Calculated properties

LiPdAl2 (Fm-3m) / LDA / atomic volume 13.5 Å^3/atom [measured: volume = 13.81 Å³/atom (diffraction)]
orthorhombic Hg4Te3Se (#31), electron transport / HSE06 with spin–orbit coupling / peak thermoelectric power factor per relaxation time at 300 K 0.80 ×10¹⁰ W/(m K² s) / peak thermoelectric power factor per relaxation time at 600 K 2.1 ×10¹⁰ W/(m K² s) / peak thermoelectric power factor per relaxation time at 900 K 4.0 ×10¹⁰ W/(m K² s)
Sr2Pd5P2 (P4/mmm), Ba substituting for Sr (16-fold site), 1 in 8 / PBEsol / electronic DOS in a window of about ±0.4 eV centered on the Fermi energy 0.403 states/eV per atom
Ca4N2BrF (R-3m) / diffusion Monte Carlo on cohesion (with LDA's fixed nodes) / diffusion Monte Carlo cohesive energy 4.33 eV atom⁻¹
tetragonal hafnium orthosilicate (#141) / DD-r²SCANH with spin-orbit coupling / computed bandgap energy 8.62 eV [measured: HfSiO4 (amorphous): band gap = 6.0 eV]
trigonal Ca2MgO3 (#164), Ag incorporated on the Mg sublattice / r²SCAN, against HSE06's band edges / EC − ED 4.15 eV / acceptor ionization energy 2.26 eV / deepest defect transition level, from the nearer of the VBM and CBM 2.26 eV
rhombohedral Mg2CrTi3S8 (#166) / r2SCAN / magnetic moment 0.43 Bohr magnetons per atom
tetragonal LiY2AlO (#123) / r2SCAN / shortest Li–O bond length 2.05 angstrom / shortest Y–O bond length 2.38 angstrom / shortest Y–Al bond length 3.14 angstrom
cubic palladium hydride (#225), (100) slab, terminated by PdH over PdH / r2SCAN / directionally averaged tensile surface stress 3.0 N/m
Mn2Ge, (10-10)-oriented film, approx. thickness 14 Å, Ni instead of the outermost Mn / HSE06 / electronic DOS in a window of about ±0.2 eV centered on the Fermi energy 0.313 states/eV per atom / near-EF spin polarization -9.65 % / highest spin magnetic moment among all atomic sites 3.986 μ_B
cubic Fr2LiSbAt6 (#225) / r²SCAN+rVV10 / convex hull distance ΔE_hull 35 meV/atom / volumetric mass density 6.69 g/cm3 / E_form (SOC) -0.847 eV atom⁻¹
BaSrBiSbO6 (Cm) / BLYP (remark: doubtful: it includes the strain energy of another functional's geometry) / formation energy -1.96 eV atom⁻¹
tetragonal La5Sn3 (#140), (211) slab, terminated by La over La and La / r2SCAN / E_vac − EF 2.63 eV
rhombohedral MgCd2ZnO4 (#160) / HSE06 (remark: without LO-TO splitting) / highest Γ-point phonon frequency 615 cm^-1
TbPtSb (F-43m), As on Sb's site, in the growth that favours it most / r²SCAN with HSE06 band edges / defect formation energy at the valence band maximum (q = 0) 0.43 eV
hexagonal NbFeGa (#189) / r2SCAN / elastic shear modulus 82.0 GPa / E-modulus 207 GPa / Poisson's ratio ν 0.26 / volumetric mass density 8.34 g/cm3 / bulk modulus 146 GPa / universal anisotropy 0.20